1. pseudobrookite Fe2TiO5: r2SCAN+U bulk modulus B0 189 GPa
2. trigonal Ti3Nb2Mn6Al intermetallic (P-3m1, no. 164): PBEsol bulk modulus B0 214 GPa
3. monoclinic Pd3Sn4 intermetallic (C2/m, no. 12): r2SCAN bulk modulus B0 104 GPa
4. AlB2-type ScB2: B3LYP bulk modulus B0 193 GPa [lab value: bulk modulus 196 GPa (powder, high-pressure X-ray diffraction)]
5. Ca2FeSbO6 (P21/c): r2SCAN+U bulk modulus B0 170 GPa
6. tetragonal Ti5GaAl4 intermetallic (P4/mmm, no. 123): PET-MAD-S 1.6 (machine-learned potential) bulk modulus B0 113 GPa
7. tetragonal magnesium zinc telluride (MgZn4Te5) (I-4m2, no. 119): r2SCAN+rVV10 bulk modulus B0 49 GPa
8. CaGeTe2 (Pm): r2SCAN+rVV10 bulk modulus B0 35 GPa